First-principles data

Crystal; Symmetry; Case; Method; Room-temperature resistivity [micro-ohm cm]; lab value
Al1 Nb1; Cmcm; -; GGA-PBEsol; 22.1; -
Ag1 Au1 Cu1 In1; P42/mmc; keeping the PdAuAgIn lattice; r²SCAN; 9.0; -
Ge1 Ni1 Pt1; P4/nmm; -; r²SCAN; 11.4; -
TiTe2; R-3m; -; PBEsol with spin–orbit coupling; 59.0; TiTe2 (P-3m1): resistivity = 439 μΩ cm (single crystal, 295 K)
Hf2 Nb1 Zn1; P4/mmm; -; GGA-PBEsol; 33.7; -
In3 Lu5 O1; I4/mcm; -; r²SCAN; 55.0; -
Nb2 Pd1 Pt1; P4/mmm; -; r²SCAN; 11.4; -
C2 Hf1 Zr1; R-3m; -; r²SCAN; 15.4; -